monoclinic CI3F3Si (C2/m, monoclinic) (at a pressure of 1.5 GPa) was studied in r²SCAN+D3(BJ), where its computed energy band gap equals 3.04 eV.
monoclinic Mg3SeS2 (Cc, monoclinic) was studied in HSE, where its computed energy band gap equals 4.08 eV.
When W (Im-3m) is measured, the band gap is 0 eV (a metal, no gap). Within PBEsol+SOC, cubic tungsten (Fm-3m, cubic) is found to have a computed energy band gap of 0.00 eV.
Within HSE, tetragonal CuInCl4 (I-4, tetragonal) is found to have a computed energy band gap of 2.89 eV.
Sr5H(PO4)3 (P63/m) was studied in HSE, where its computed energy band gap equals 5.73 eV.
Within DD-RSH-CAM with spin-orbit coupling, Zn2GeS4 (I-42m) is found to have a computed energy band gap of 4.24 eV.
LaCr6S8 (R-3) was studied in r²SCAN, where its computed energy band gap equals 0.00 eV.
When unstrained SiP (Cmc21) is measured, the band gap is 1.71 eV. Within HSE06+D3(BJ), rhombohedral silicon phosphide (R3m, rhombohedral) (uniaxial strain ε = +3% along [1-100]) is found to have a computed energy band gap of 0.46 eV.
monoclinic Rb3NaCe2S6 (C2/m, monoclinic) was studied in HSE, where its computed energy band gap equals 2.47 eV.
trigonal Li3AgSc4Se8 (P-3m1, trigonal) (in the unit cell of Li3AgLu4Se8) was studied in DFT-LDA, where its computed energy band gap equals 0.80 eV.
triclinic Tl2EuP2S7 (P-1, triclinic) was studied in HSE, where its computed energy band gap equals 0.38 eV.
Within DFT-LDA, monoclinic CoPdNi4 (C2/m, monoclinic) is found to have a computed energy band gap of 0.00 eV.